First-principles data

Experimentally, CdP2 (P43212) has a band gap of 2.02 eV (single crystal, 293 K). At the r2SCAN with independent particles and HSE06's gap, where absorption reaches 1 per μm level, beta-CdP2 in P43212 (on the r2SCAN structure) (remark: by direct transitions alone, 0.31 eV above the indirect gap) shows a calculated optical bandgap (Eg^opt) of 2.45 eV.
As measured, CdCl2 (R-3m) has a band gap of 6.4 eV (single crystal, near-normal-incidence reflectance). At the r2SCAN+rVV10 with independent particles and HSE06's gap, where absorption reaches 1 per μm level, cadmium chloride (CdCl2) in R-3m (structure relaxed with r2SCAN+rVV10) (remark: by direct transitions alone, 0.25 eV above the indirect gap) shows a calculated optical bandgap (Eg^opt) of 5.17 eV.